rVV10 gives La2FeNiO6 [R-3] a density of electronic states g(E) within roughly 0.2 eV on either side of the Fermi level of 0.437 states/eV per atom, a spin polarization near the Fermi level of -96.77 % and a largest local magnetic moment (spin contribution) of 2.105 Bohr magnetons.
DFT (PBEsol) gives Cr4Al [I4/m] a density of electronic states g(E) within roughly 0.2 eV on either side of the Fermi level of 0.636 states/eV per atom, a shear modulus (VRH average) of 127.3 GPa, an E_Hill of 323.7 GPa, a C11 of 408.7 GPa, a C12 of 143.2 GPa and a C13 of 149.4 GPa.
SCAN+rVV10 predicts that NiAuSn [I4/mmm] (+1.5% strain along the [100] axis, no transverse cell relaxation) has a density of electronic states g(E) within roughly 0.2 eV on either side of the Fermi level of 0.674 states/eV per atom.
DFT (PBEsol) gives Ta8Pd [I4/mmm] (pressurized to 3 GPa) a density of electronic states g(E) within roughly 0.2 eV on either side of the Fermi level of 0.750 states/eV per atom.
DFT (r2SCAN) gives Cd2Sn2Se3Te [P4mm] (on the lattice of Pb2Sn2Se3Te) a density of electronic states g(E) within roughly 0.2 eV on either side of the Fermi level of 0.077 states/eV per atom.
SOGGA gives the (110) surface plane of MoPt2Cu [P4/mmm] (film 7.8 angstroms in thickness) a density of electronic states g(E) within roughly 0.2 eV on either side of the Fermi level of 0.939 states/eV per atom.
DFT (r2SCAN) predicts that La2Cu2GeGa [P-6m2] has a density of electronic states g(E) within roughly 0.2 eV on either side of the Fermi level of 0.743 states/eV per atom, a Drude plasma energy ħω_p averaged over directions of 3.196 eV, a basal-plane Drude plasma energy ħω_p of 3.695 eV, a c-axis Drude plasma frequency of 1.827 eV, a ρ0λ averaged over transport directions of 20.45 10⁻¹⁶ Ω m² and a basal-plane ρλ of 15.62 10⁻¹⁶ Ω m².
DFT (r2SCAN) gives Ta5Mo3 [P4/mmm] a density of electronic states g(E) within roughly 0.2 eV on either side of the Fermi level of 0.890 states/eV per atom.
DFT (r2SCAN) predicts that Pd2AuCu [P4/mmm] has a density of electronic states g(E) within roughly 0.2 eV on either side of the Fermi level of 0.603 states/eV per atom, an average vF of 4.860 10⁵ m/s, a Drude plasma energy ħω_p averaged over directions of 6.407 eV, a basal-plane Drude plasma energy ħω_p of 6.650 eV, a c-axis Drude plasma frequency of 5.889 eV and a ρ0λ averaged over transport directions of 9.418 10⁻¹⁶ Ω m².
DFT (r2SCAN) predicts that LaYPt2 [Amm2] has a density of electronic states g(E) within roughly 0.2 eV on either side of the Fermi level of 0.651 states/eV per atom and an average vF of 4.903 10⁵ m/s.
optB86b-vdW predicts that HfTiPt2W2 [Imm2] has a density of electronic states g(E) within roughly 0.2 eV on either side of the Fermi level of 1.060 states/eV per atom.
rSCAN predicts that Nb3MoN4 [P-6m2] has a density of electronic states g(E) within roughly 0.2 eV on either side of the Fermi level of 0.269 states/eV per atom.
DFT (r2SCAN) gives Au4Zn [I4/mmm] a density of electronic states g(E) within roughly 0.2 eV on either side of the Fermi level of 0.264 states/eV per atom, a Drude plasma energy ħω_p averaged over directions of 8.414 eV, a basal-plane Drude plasma energy ħω_p of 8.521 eV, a c-axis Drude plasma frequency of 8.194 eV, a ρ0λ averaged over transport directions of 9.093 10⁻¹⁶ Ω m² and a basal-plane ρλ of 8.645 10⁻¹⁶ Ω m².
MS-PBEl gives Zr2WN [P6_3/mmc] a density of electronic states g(E) within roughly 0.2 eV on either side of the Fermi level of 0.770 states/eV per atom.
DFT (PBEsol) gives ZrS [P4/nmm] (under biaxial strain of +1.5% in the (110) plane) a density of electronic states g(E) within roughly 0.2 eV on either side of the Fermi level of 0.687 states/eV per atom, an average vF of 4.810 10⁵ m/s, an E(ε) − E(0) of 7.736 meV atom⁻¹ and an average in-plane stress (tensile positive) of 4.557 GPa.
TM gives SrMgAu2Ga2 [P-3m1] a density of electronic states g(E) within roughly 0.2 eV on either side of the Fermi level of 0.357 states/eV per atom.
DFT (r2SCAN) gives Ta2TiSiC4 [P3m1] (under biaxial strain of -2% in the (10-10) plane) a density of electronic states g(E) within roughly 0.2 eV on either side of the Fermi level of 0.396 states/eV per atom, an E(ε) − E(0) of 9.759 meV atom⁻¹ and an average in-plane stress (tensile positive) of -6.250 GPa.
DFT (LDA) predicts that MgCd2SnSe4 [Imm2] has a density of electronic states g(E) within roughly 0.2 eV on either side of the Fermi level of 0.167 states/eV per atom.
DFT (LDA) gives B2 VRu [Pm-3m] (-1.2% uniaxial strain along [111]) a density of electronic states g(E) within roughly 0.2 eV on either side of the Fermi level of 1.582 states/eV per atom, an average vF of 3.146 10⁵ m/s, an E(ε) − E(0) of 1.812 meV atom⁻¹ and a uniaxial stress σ (positive in tension) of -3.776 GPa.
MGGAC gives Hf2TiS2Se4 [P3m1] (under biaxial strain of -4.5% in the (0001) plane) a density of electronic states g(E) within roughly 0.2 eV on either side of the Fermi level of 0.112 states/eV per atom.
hybrid DFT (HSE06) predicts that Hf3NbAl2 [P-3m1] has a density of electronic states g(E) within roughly 0.2 eV on either side of the Fermi level of 0.720 states/eV per atom.
hybrid DFT (HSE06) gives CuPTe3 [Cmc2_1] a density of electronic states g(E) within roughly 0.2 eV on either side of the Fermi level of 0.046 states/eV per atom.
mBEEF gives Ir3Co [I4/mmm] a density of electronic states g(E) within roughly 0.2 eV on either side of the Fermi level of 0.874 states/eV per atom, an average vF of 4.262 10⁵ m/s, a spin polarization near the Fermi level of -1.78 % and a largest local magnetic moment (spin contribution) of 1.985 Bohr magnetons.
DFT (PBEsol) predicts that MgPt4Zn3 [I4/mmm] (+1.2% biaxial strain in the (100) plane) has a density of electronic states g(E) within roughly 0.2 eV on either side of the Fermi level of 0.233 states/eV per atom, an E(ε) − E(0) of 2.734 meV atom⁻¹ and an average in-plane stress (tensile positive) of 2.492 GPa.
PBEsol+SOC gives EuNi2Ga [P63/mmc] a density of electronic states g(E) within roughly 0.2 eV on either side of the Fermi level of 1.783 states/eV per atom, a largest local magnetic moment (spin contribution) of 6.432 Bohr magnetons and a largest single-atom μ_orb (magnitude) of 0.483 Bohr magnetons.
hybrid DFT (HSE06) gives the (110) surface plane of CaPtPdIn [F-43m] (film 9.4 angstroms in thickness) a density of electronic states g(E) within roughly 0.2 eV on either side of the Fermi level of 0.273 states/eV per atom.
OFR2 gives CdLa3O [Pm-3m] (+1% strain applied along the [110] axis) (remark: doubtful) a density of electronic states g(E) within roughly 0.2 eV on either side of the Fermi level of 0.659 states/eV per atom.
hybrid DFT (HSE06) predicts that U2O2Te [I4/mmm] (remark: doubtful) has a density of electronic states g(E) within roughly 0.2 eV on either side of the Fermi level of 0.191 states/eV per atom and a spin polarization near the Fermi level of 99.99 %.
DFT (r2SCAN) predicts that Pd2CuGa [P4/mmm] (under biaxial strain of -0.8% in the (001) plane) has a density of electronic states g(E) within roughly 0.2 eV on either side of the Fermi level of 0.181 states/eV per atom, an average vF of 6.269 10⁵ m/s, an E(ε) − E(0) of 1.101 meV atom⁻¹ and an average in-plane stress (tensile positive) of -1.422 GPa.
TASK gives B19 TiAu (+1.5% strain applied along the [010] axis) a density of electronic states g(E) within roughly 0.2 eV on either side of the Fermi level of 0.673 states/eV per atom, an average vF of 4.430 10⁵ m/s, a spin polarization near the Fermi level of 2.32 % and a largest local magnetic moment (spin contribution) of 1.176 Bohr magnetons. When unstrained TiAu (orthorhombic Pmma) is measured, the ordered moment is 0.15 μB (for Ti, neutron diffraction).
rev-vdW-DF2 predicts that PdNb2S6 [C2/m] (-1% strain applied along the [010] axis) has a density of electronic states g(E) within roughly 0.2 eV on either side of the Fermi level of 0.171 states/eV per atom.
DFT (PBEsol) predicts that VWAl [I4mm] has a density of electronic states g(E) within roughly 0.2 eV on either side of the Fermi level of 0.616 states/eV per atom, an average vF of 3.088 10⁵ m/s, a shear modulus (VRH average) of 95.60 GPa, an E_Hill of 246.2 GPa, a C11 of 295.8 GPa and a C12 of 176.0 GPa.